{"compound": "Mg2HfFeRh4", "space_group": "P4/mmm", "method": "r²SCAN", "formation energy [eV per atom]": -0.7}
{"compound": "CsRbNpO4", "space_group": "I4mm", "method": "r2SCAN+U", "formation energy [eV per atom]": -2.6}
{"compound": "scandium monosilicate", "space_group": "P2_1/c", "method": "r²SCAN", "formation energy [eV per atom]": -3.5}
{"compound": "Sc4RuIr", "space_group": "P4/mmm", "method": "r²SCAN", "formation energy [eV per atom]": -0.6}
{"compound": "barium diazide", "space_group": "P2_1/m", "method": "optB88-vdW", "remark": "doubtful: it includes the strain energy of another functional's geometry", "formation energy [eV per atom]": -0.3, "expt.": "formation enthalpy = -22.26 kJ/mol (thermochemical measurement)"}
{"compound": "Ta2Co3Ru", "space_group": "R-3m", "method": "PET-OMat-S (machine-learned potential)", "formation energy [eV per atom]": -0.2}
{"compound": "Be2AuGaSe4", "space_group": "I-42m", "method": "HSE", "formation energy [eV per atom]": -0.6}
{"compound": "BaBi2O4", "space_group": "C2/c", "method": "r2SCAN+rVV10", "formation energy [eV per atom]": -1.8}
{"compound": "ditin trisulfide", "space_group": "P-3m1", "method": "HSE", "remark": "doubtful: it includes the strain energy of another functional's geometry", "formation energy [eV per atom]": -0.3, "expt.": "Sn2S3 (orthorhombic, Pnma): formation enthalpy = -263.6 kJ/mol (298 K)"}
{"compound": "Mg5PdAg6", "space_group": "Immm", "method": "r²SCAN", "formation energy [eV per atom]": -0.2}
{"compound": "TiVMo2O6", "space_group": "R3", "method": "HSE", "remark": "doubtful: it includes the strain energy of another functional's geometry", "formation energy [eV per atom]": -2.3}
{"compound": "K2CaNpF8", "space_group": "I-4m2", "method": "r2SCAN+U", "formation energy [eV per atom]": -3.8}